DFT results

With DFT-PBEsol, we obtain for PtBiSe [P2₁3] (remark: without LO-TO splitting) a highest Γ-point phonon frequency of 177 1/cm. Calculations on hexagonal WC [P-6m2] (at 2.5 GPa) with DFT-r2SCAN (remark: without LO-TO splitting) yield a highest Γ-point phonon frequency of 625 1/cm. Calculations on Cs2TlInF6 [Fm-3m] with DFT-r2SCAN (remark: without LO-TO splitting) yield a highest Γ-point phonon frequency of 498 1/cm. With DFT-PBEsol, we obtain for AlBNP [R3m] (remark: without LO-TO splitting) a highest Γ-point phonon frequency of 859 1/cm. In experiments on unstrained ZnSe (zincblende, F-43m), the highest zone-centre phonon is 207 cm⁻¹ (Raman scattering). Calculations on zinc(II) selenide (ZnSe) (-1% (111) biaxial strain) with DFT-PBEsol (remark: without LO-TO splitting) yield a highest Γ-point phonon frequency of 217 1/cm. Calculations on RbICl2 [R-3m] with PET-OMat-S (machine-learned potential) (remark: without LO-TO splitting) yield a highest Γ-point phonon frequency of 246 1/cm. With PET-OMAD-S (machine-learned potential), we obtain for rubidium indium diselenide (RbInSe₂) [R3̄m] (remark: without LO-TO splitting) a highest Γ-point phonon frequency of 184 1/cm. With DFT-PBEsol, we obtain for tetragonal titanium dihydride (P = 3 GPa) (remark: without LO-TO splitting) a highest Γ-point phonon frequency of 1401 1/cm.